Simulation summary

When Cu$_2$GeSe$_2$S (space group Cmc2$_1$) is calculated with r²SCAN, the nearest-neighbour Cu–S distance is 2.26 Å, the nearest-neighbour Ge–S distance is 2.33 Å and the nearest-neighbour Ge–Se distance is 2.35 Å.
We ran r²SCAN on AlFe$_2$Zr$_2$ (space group Immm) (-1.5% uniaxial deformation along [100]) and found that its softest optical mode frequency at q = 0 (negative if unstable) is 132.1 cm-1.
When GaZnSc$_4$ (space group P2$_1$/m) is calculated with r²SCAN, the unscreened plasma energy of the conduction electrons is 2.05 eV, the minimum principal-axis bare plasma energy ħω_p,min is 1.88 eV, the position of the lowest plasmon resonance is 13.76 eV, the plasmonic quality factor −ε$_1$/ε$_2$ at 633 nm is 0.07, the solar absorptance at zero transmittance is 45 % and the VLT (10 nm film) is 29 %.
We ran r2SCAN+SOC on p-type transport in YLaO$_2$Se (space group P2$_1$/m) and found that its maximum power factor divided by relaxation time at room temperature is 8.1 ×10¹⁰ W/(m K² s), its maximum power factor divided by relaxation time at 600 K is 20 ×10¹⁰ W/(m K² s) and its maximum power factor divided by relaxation time at 900 K is 31 ×10¹⁰ W/(m K² s).
When Rb$_6$Cl$_5$F (space group C2/m) is calculated with r2SCAN+rVV10, the energy above the ground-state hull is 30 meV atom⁻¹, the atomization energy per atom is 3.39 eV atom⁻¹ and the ρ$_{calc}$ is 3.01 g cm⁻³.
We ran r²SCAN on CaPd4As2 (space group Cmmm) and found that its calculated band-gap energy is 0.0 eV.
We ran r2SCAN+U on CoNiO$_3$ (space group P$\bar{1}$) and found that its elastic modulus c$_{24}$ is 7.1 GPa, its elastic modulus c$_{25}$ is 0.2 GPa, its elastic modulus c$_{26}$ is 1.0 GPa, its elastic modulus c$_{34}$ is 1.9 GPa, its elastic modulus c$_{35}$ is -2.9 GPa and its elastic modulus c$_{36}$ is -1.6 GPa.
When 121Sb Mössbauer spectroscopy of MgAg$_2$SbS$_4$ (space group I$\bar{4}$) is calculated with r2SCAN+rVV10, the Sb Mössbauer shift δ (w.r.t. InSb) is -4.54 mm/s, the Sb Mössbauer quadrupole coupling constant e²qQ is 0.56 mm/s, the antimony electric field gradient (V$_{zz}$) is -1.28 ×10²¹ V/m² and the Sb-site field-gradient asymmetry parameter is 0.00.
We ran r2SCAN+U on VCdCuO$_4$ (space group Cmcm) and found that its net magnetic moment μ is 0.0 Bohr magnetons per atom.
We ran r2SCAN with HSE06 band edges on the N$_{O}$ defect in ditellurium pentoxide (space group P2$_1$) (Wyckoff site 2a, x = 0.03, y = 0.65, z = 0.1) and found that its (2+/3+) defect level above the top of the valence band is 0.68 eV, its (2+/3+) defect level below the bottom of the conduction band is 2.48 eV, its (−/0) defect level above the top of the valence band is 1.63 eV and its (−/0) defect level below the bottom of the conduction band is 1.53 eV.
When Zn$_2$PN$_3$ (space group Cmc2$_1$) is calculated with r²SCAN, the axial thermal expansivity (1/a)(da/dT) at room temperature is 5.6 ppm/°C, the coefficient of linear thermal expansion (CLTE) parallel to b at room temperature is 6.9 ppm/°C and the linear thermal expansion coefficient along the c axis at room temperature is 2.9 ppm/°C.
When InZn$_{10}$Mg (space group Pmmm) is calculated with r²SCAN, the In quadrupolar coupling magnitude is 88.4 MHz and the maximum indium nuclear quadrupole resonance (NQR) frequency is 14.7 MHz.
When CoRhZn2 (space group I4/mmm) (double counting: fixed, bands: r2scan, kelvin: 600) is calculated with r2SCAN+DMFT at 600 K with a fixed double counting, the magnetic-ion PDOS normalized to the total DOS at the poorer DMFT gap edge (0 when the gap is absent or determined by a wide band) is 0.00 %.
We ran HSE06 on the Cu$_{i}^{0}$ defect in Al$_2$Ga$_5$InN$_8$ (space group P3m1) (simulation box of 48 atoms) (remark: doubtful) and found that its calculated widest DOS gap near the Fermi level E$_F$ is 1.063 eV, its net spin magnetic moment per cell is 0.500 Bohr magnetons and its largest local magnetic moment (spin contribution) is 0.061 Bohr magnetons.
When In$_2$Cu$_2$NiAuZr$_2$ (space group P$\bar{4}$m2) is calculated with r²SCAN, the B$_0$ is 138 GPa.
We ran r2SCAN+U on Cu$_2$TlNaF$_8$ (space group I422) and found that its energy above the ground-state hull is 0.0 meV atom⁻¹, its ρ$_{calc}$ is 5.81 g cm⁻³ and its ΔH$_f$ (incl. SOC) is -2.133 eV atom⁻¹.
When GaInZn$_2$O$_5$ (space group P6$_3$/mmc) is calculated with r²SCAN, the average Zn vibrational frequency ω$_{av}$ is 187 cm-1, the average In vibrational frequency ω$_{av}$ is 174 cm-1, the average Ga vibrational frequency ω$_{av}$ is 248 cm-1 and the average O vibrational frequency ω$_{av}$ is 451 cm-1.
We ran r2SCAN+rVV10 on Bi$_3$AgPt$_4$Ba$_2$ (space group P$\bar{4}$m2) and found that its σ$_{abs}$/V for a small spherical nanoparticle in water at λ = 400–700 nm is 20 μm²/μm³ and its σ$_{abs}$/V for a small spherical nanoparticle in water at λ = 700–1350 nm is 7.9 μm²/μm³.
When Sn$_6$SiO$_8$ (space group F$\bar{4}$3m) is calculated with SevenNet-0+D3(BJ) (machine-learned potential), the V/N is 18 Å³ per atom. In experiments on Sn6SiO8 (P63mc), the volume is 18.77 Å³/atom (diffraction).
When La2MgMoO6 (space group P21/c) is calculated with r2SCAN+U, the energy above the ground-state hull is 0.0 meV atom⁻¹ and the ρ$_{calc}$ is 6.44 g cm⁻³.
When P4/mmm Sr$_2$Nb$_5$O$_9$(001) on top of C2/m Ni$_3$Sn$_4$(001), lattice match 2 is calculated with r2SCAN+rVV10, the interfacial work of separation is 1.15 J/m2, the closest atomic contact across the interface is 2.11 Å and the ΔΦ (film relative to the substrate) is -1.13 eV.
When Ag at infinite dilution in AgW$_{31}$ (space group Fm$\bar{3}$m) is calculated with r²SCAN, the dopant heat of solution ΔH$_{sol}$ is 2.67 eV, the dopant ΔH$_{sol}$ at saturation is 2.67 eV, the ΔV per solute atom is 1.0 Å3 and the vacancy–solute binding energy E$_b$ is 0.63 eV.
When FeSrB (space group P4/nmm) is calculated with r2SCAN+rVV10, the imaginary dielectric function ε$_2$ (interband only) at 0.5 eV is 13, the imaginary dielectric function ε$_2$ (interband only) at 0.75 eV is 29, the imaginary dielectric function ε$_2$ (interband only) at 1 eV is 17, the imaginary dielectric function ε$_2$ (interband only) at 1.25 eV is 13, the imaginary dielectric function ε$_2$ (interband only) at 1.5 eV is 12 and the imaginary dielectric function ε$_2$ (interband only) at 2 eV is 8.7.
When lead metaantimonate (space group P$\bar{3}$1m) is calculated with r²SCAN, the ∂E$_g$/∂p is -17.8 meV/GPa, the calculated band gap volume deformation potential is 1.67 eV, the calculated derivative of the smallest direct gap with respect to ln V is 1.41 eV and the bulk modulus under hydrostatic loading is 93.8 GPa.